Simulation summary

Crystal, Space group, Case, Theory, Remark, Result, experimental value
Ga6Cu4La, "P-6m2, hexagonal", -, r2SCAN meta-GGA, -, ⟨V_Bader⟩(La) 22.0 Å³; ⟨V_Bader⟩(Cu) 14.5 Å³; ⟨V_Bader⟩(Ga) 16.0 Å³, -
TiSi2 on F-terminated diamond(001), -, -, r2SCAN meta-GGA, -, interface energy -2.57 J m⁻², -
InPt2La4, "Pbam, orthorhombic", -, r2SCAN meta-GGA, -, D(EF) 0.67 per eV per atom, -
Cd2BaLi2Ge2, "R-3m, rhombohedral", -, HSE06 + SOC, -, undoped electrical conductivity over relaxation time at 300 K 140 ×10¹⁸ per Ω m s; undoped electrical conductivity over relaxation time at 600 K 140 ×10¹⁸ per Ω m s; undoped electrical conductivity over relaxation time at 900 K 140 ×10¹⁸ per Ω m s, -
Sr2CuO2F, R-3m, -, r2SCAN meta-GGA, -, shear modulus 16.8 GPa; Young's modulus 46.0 GPa; Poisson coefficient 0.37; crystallographic density Dx 4.39 g/cc; bulk modulus 57.2 GPa; universal elastic anisotropy index 0.26, -
Cs3HF2, "I4/mmm, tetragonal", -, r2SCAN+rVV10 shifted to the HSE06 gap, -, direct absorption onset at α = 1 μm⁻¹ 4.01 eV; theoretical optical absorption onset relative to Eg 0.00 eV; direct absorption onset at α = 10 μm⁻¹ 5.48 eV; coefficient of direct absorption for 589 nm light 0.00 per μm; ideal solar cell efficiency for a 0.5 μm thick absorber with direct absorption only 0.0 %, -
MgCsSbTe3, "Cmc2_1, orthorhombic", -, r2SCAN+rVV10, -, electron effective mass along the c axis 0.070 m_0; effective electron mass in the a direction 1.7 m_0, -
dicalcium aluminate, "Fmmm, orthorhombic", at a temperature of 300 K, r2SCAN meta-GGA, -, upper cut-off frequency enclosing 50% of the integrated spectral thermal conductivity κ(ω) 77 cm^-1; upper cut-off frequency enclosing 90% of the integrated spectral thermal conductivity κ(ω) 453 cm^-1, -
Ba3Pt8Ga, R3m, -, r2SCAN meta-GGA, -, 4p orbital population per Ga atom (occupied states) 1.8; occupied Ga 4p band center relative to the Fermi level -3.69 eV, -
germanium tetrafluoride, "I-43m, cubic", pressure: 4 GPa, r2SCAN+D3(BJ), -, volume per atom 12.7 Å³ per atom, GeF4 (I-43m) at ambient pressure: volume = 16.50 Å³/atom (diffraction)
"Fm-3m K2O(111) on F-43m GaAs(111)B, fit 2", -, -, r2SCAN+rVV10, -, work per unit area to separate the interface into two free surfaces 1.36 J m⁻²; minimum atom–atom distance between film and substrate 1.78 Å; interface dipole (ID) -2.98 eV, -
ZnCo4Ti3, "R-3m, rhombohedral", -, r2SCAN meta-GGA, -, local magnetic moment on Zn -0.05 Bohr magnetons, -
Ge2ON2, "Cmc2_1, orthorhombic", "neutral vacant Ge site (Va_Ge), Ge-rich growth conditions", r2SCAN meta-GGA, -, change in total magnetic moment 0.0 Bohr magnetons, -
Ir3Co, "P6_3/mmc, hexagonal", -, r2SCAN meta-GGA, -, magnetization M 0.85 μ_B/atom, -
indium gallium zinc oxide, "R3m, rhombohedral", Ir at the In position (Ir_In), r2SCAN with HSE06 band edges, -, "ZPL position for hole capture by a center of charge 0 1.94 eV; lattice relaxation energy for hole capture by the 0 charge state 0.69 eV; mean phonon energy ħω for hole capture at q = 0 61 meV; lower-bound estimate of the Huang–Rhys parameter S for hole trapping in charge state 0 11.2; ΔEb (classical, nonradiative hole capture, q = 0) 0.57 eV; luminescence band maximum for radiative capture of a hole by the defect with charge 0 1.25 eV", -
Ag3GeF7, "R3m, rhombohedral", constrained to the Ag3TiF7 lattice, BEEF-vdW, -, E_onset (α = 10 μm⁻¹) 3.396 eV; reflectance (589 nm) 9.517 %; index of refraction n for 589 nm light 1.882; imaginary part of the refractive index at 589 nm 0.117; index of refraction n for 193 nm light 1.763; imaginary part of the refractive index at 193 nm 0.355, -
C12H6F2N2O4Zn, "Fdd2, orthorhombic", -, r2SCAN+rVV10, -, energy above the hull (EAH) 281 meV atom⁻¹; E_coh per atom 5.33 eV per atom; crystallographic density Dx 2.01 g/cc, -
KCaHoBr6, P-31c, -, r2SCAN+rVV10, 4f levels left out, theoretical minimum direct band gap 5.07 eV, -
TiGa2F6, "C2/m, monoclinic", -, HSE06 hybrid DFT, -, theoretical minimum direct band gap 3.23 eV; theoretical band gap in the presence of spin-orbit coupling 3.23 eV, -
Po3TeO8, "Ia-3, cubic", -, HSE06 hybrid DFT, -, enthalpy of formation -0.83 eV per atom, -
glassy O60Sc40, -, "Ti at the Sc position (Ti_Sc), mean across sites", HSE06 hybrid DFT, this method missed its lab check; a learned potential made the glass; only 1 of 6 sites gave a value, vertical trap level above the valence band edge for q = 0 → -1 5.59 eV; vertical trap depth below the conduction band edge for q = 0 → -1 0.00 eV, -
In5Ba6N, "R-3c, rhombohedral", "neutral vacant N site (Va_N), N-rich growth conditions", r2SCAN meta-GGA, -, unrelaxed formation energy E_f 2.62 eV, -
SrGeVO5, C2/c, -, r2SCAN+U, -, shortest Ge–O bond length 1.76 Å; shortest V–O bond length 1.83 Å; shortest Sr–O bond length 2.51 Å, -
Ba8NSe3S3, "R-3m, rhombohedral", -, r2SCAN+rVV10, -, stiffness matrix element C11 67.5 GPa; stiffness matrix element C12 23.0 GPa; stiffness matrix element C13 29.3 GPa; stiffness matrix element C33 62.8 GPa; stiffness matrix element C44 28.6 GPa; stiffness matrix element C14 -9.0 GPa, -